Computed values

Pd₂MgCaSi₂ (space group No. 164) / r2SCAN meta-GGA / energy above hull 44 meV/atom / cohesive energy 4.24 eV/atom / states at Fermi level 0.41 per eV per atom / unenhanced Sommerfeld coefficient 5.76 mJ/(mol K²) / density 5.07 g/cm³
Rh₇B₃ (space group No. 186) / r2SCAN meta-GGA / energy above hull 19 meV/atom / cohesive energy 5.93 eV/atom / states at Fermi level 0.96 per eV per atom / unenhanced Sommerfeld coefficient 22.6 mJ/(mol K²) / density 10.78 g/cm³; vs measured: density 10.823 g/cm³ (X-ray)
Ag₂Cs₃I₇ (space group No. 139) / r2SCAN+rVV10 / energy above hull 8 meV/atom / cohesive energy 2.58 eV/atom / states at Fermi level 0.23 per eV per atom / unenhanced Sommerfeld coefficient 6.5 mJ/(mol K²) / density 5.00 g/cm³ / formation energy with spin-orbit coupling -0.999 eV/atom
WBi₂YO₈ (space group No. 65) / r2SCAN meta-GGA / energy above hull 144 meV/atom / cohesive energy 5.35 eV/atom / states at Fermi level 0.29 per eV per atom / unenhanced Sommerfeld coefficient 8.2 mJ/(mol K²) / density 7.79 g/cm³ / formation energy with spin-orbit coupling -1.978 eV/atom
Pb₃CrLa₅ (space group No. 189) / r2SCAN meta-GGA / energy above hull 135 meV/atom / cohesive energy 4.04 eV/atom / states at Fermi level 0.72 per eV per atom / unenhanced Sommerfeld coefficient 15.30 mJ/(mol K²) / density 7.76 g/cm³ / formation energy with spin-orbit coupling -0.550 eV/atom
Ti6Al2N (space group P-3m1) / r2SCAN meta-GGA / energy above hull 8 meV/atom / cohesive energy 5.18 eV/atom / states at Fermi level 0.39 per eV per atom / unenhanced Sommerfeld coefficient 8.37 mJ/(mol K²) / density 4.33 g/cm³
AlGa₂Cu₅ (space group No. 139) / r2SCAN meta-GGA / energy above hull 62 meV/atom / cohesive energy 3.70 eV/atom / states at Fermi level 0.21 per eV per atom / unenhanced Sommerfeld coefficient 3.84 mJ/(mol K²) / density 7.97 g/cm³
HfCu2Zn3 (space group P6/mmm) / r2SCAN meta-GGA / energy above hull 23 meV/atom / cohesive energy 3.28 eV/atom / states at Fermi level 0.30 per eV per atom / unenhanced Sommerfeld coefficient 4.20 mJ/(mol K²) / density 9.71 g/cm³ / formation energy with spin-orbit coupling -0.184 eV/atom
PdCo₄Sc₅ (space group No. 123) / r2SCAN meta-GGA / energy above hull 4 meV/atom / cohesive energy 4.75 eV/atom / states at Fermi level 0.36 per eV per atom / unenhanced Sommerfeld coefficient 8.4 mJ/(mol K²) / density 5.88 g/cm³
Pb₂RbF₇ (space group No. 65) / r2SCAN meta-GGA / energy above hull 92 meV/atom / cohesive energy 3.66 eV/atom / states at Fermi level 0.23 per eV per atom / unenhanced Sommerfeld coefficient 5.5 mJ/(mol K²) / density 5.72 g/cm³ / formation energy with spin-orbit coupling -2.343 eV/atom
RhGeSb (space group No. 14) / r2SCAN meta-GGA / energy above hull 89 meV/atom / cohesive energy 4.31 eV/atom / states at Fermi level 0.47 per eV per atom / unenhanced Sommerfeld coefficient 3.30 mJ/(mol K²) / density 8.26 g/cm³ / formation energy with spin-orbit coupling -0.354 eV/atom
Sn₃VNb₁₂ (space group No. 47) / r2SCAN meta-GGA / energy above hull 0.0 meV/atom / cohesive energy 5.91 eV/atom / states at Fermi level 0.98 per eV per atom / unenhanced Sommerfeld coefficient 37.0 mJ/(mol K²) / density 8.64 g/cm³ / formation energy with spin-orbit coupling -0.184 eV/atom
Al₂Pd₃Y (space group No. 191) / r2SCAN meta-GGA / energy above hull 65 meV/atom / cohesive energy 4.83 eV/atom / states at Fermi level 0.47 per eV per atom / unenhanced Sommerfeld coefficient 6.66 mJ/(mol K²) / density 7.35 g/cm³
Ca2Zn5Al (space group Cmcm) / r2SCAN meta-GGA / energy above hull 52 meV/atom / cohesive energy 2.15 eV/atom / states at Fermi level 0.50 per eV per atom / unenhanced Sommerfeld coefficient 9.36 mJ/(mol K²) / density 4.56 g/cm³
PtLu₂Si (space group No. 38) / r2SCAN meta-GGA / energy above hull 2 meV/atom / cohesive energy 5.86 eV/atom / states at Fermi level 0.57 per eV per atom / unenhanced Sommerfeld coefficient 5.32 mJ/(mol K²) / density 11.49 g/cm³ / formation energy with spin-orbit coupling -1.109 eV/atom
Mg3Cu8In (space group P3m1) / r2SCAN meta-GGA / energy above hull 3 meV/atom / cohesive energy 3.34 eV/atom / states at Fermi level 0.36 per eV per atom / unenhanced Sommerfeld coefficient 10.3 mJ/(mol K²) / density 6.83 g/cm³
AuAg₃Sc (space group No. 8) / r2SCAN meta-GGA / energy above hull 44 meV/atom / cohesive energy 3.54 eV/atom / states at Fermi level 0.33 per eV per atom / unenhanced Sommerfeld coefficient 3.90 mJ/(mol K²) / density 10.6 g/cm³ / formation energy with spin-orbit coupling -0.333 eV/atom
W₅Ta₆Ge (space group No. 71) / r2SCAN meta-GGA / energy above hull 87 meV/atom / cohesive energy 7.72 eV/atom / states at Fermi level 0.54 per eV per atom / unenhanced Sommerfeld coefficient 15.4 mJ/(mol K²) / density 17.13 g/cm³ / formation energy with spin-orbit coupling -0.103 eV/atom
Zn₂Au₅Sr₅ (space group No. 12) / r2SCAN meta-GGA / energy above hull 54 meV/atom / cohesive energy 3.08 eV/atom / states at Fermi level 0.49 per eV per atom / unenhanced Sommerfeld coefficient 13.9 mJ/(mol K²) / density 7.87 g/cm³ / formation energy with spin-orbit coupling -0.670 eV/atom
BiYCeO₂ (space group No. 107) / r2SCAN meta-GGA / energy above hull 9 meV/atom / cohesive energy 6.11 eV/atom / states at Fermi level 0.50 per eV per atom / unenhanced Sommerfeld coefficient 5.85 mJ/(mol K²) / density 7.46 g/cm³ / formation energy with spin-orbit coupling -2.897 eV/atom
Sc4TiNi5 (space group P4/mmm) / r2SCAN meta-GGA / energy above hull 21 meV/atom / cohesive energy 4.85 eV/atom / states at Fermi level 0.78 per eV per atom / unenhanced Sommerfeld coefficient 18.3 mJ/(mol K²) / density 5.71 g/cm³
La5In (space group Cmmm) / r2SCAN meta-GGA / energy above hull 39 meV/atom / cohesive energy 3.90 eV/atom / states at Fermi level 1.11 per eV per atom / unenhanced Sommerfeld coefficient 15.72 mJ/(mol K²) / density 6.56 g/cm³
InAgTe₂ (space group No. 160) / r2SCAN+rVV10 / energy above hull 63 meV/atom / cohesive energy 2.97 eV/atom / states at Fermi level 0.13 per eV per atom / unenhanced Sommerfeld coefficient 1.20 mJ/(mol K²) / density 5.91 g/cm³ / formation energy with spin-orbit coupling -0.259 eV/atom; vs measured: InAgTe2 (I-42d): cohesive energy 2.68 eV per atom (heat of atomization); InAgTe2 (chalcopyrite, I-42d): density 6.12 g/cm³ (X-ray); InAgTe2 (I-42d): formation enthalpy -115.1 kJ/mol, or -0.2982 eV/atom (powder, 298 K, solid-state EMF at 420-489 K)
CuPt₂Co (space group No. 123) / r2SCAN meta-GGA / energy above hull 0.0 meV/atom / cohesive energy 5.17 eV/atom / states at Fermi level 0.64 per eV per atom / unenhanced Sommerfeld coefficient 6.04 mJ/(mol K²) / density 15.89 g/cm³ / formation energy with spin-orbit coupling -0.157 eV/atom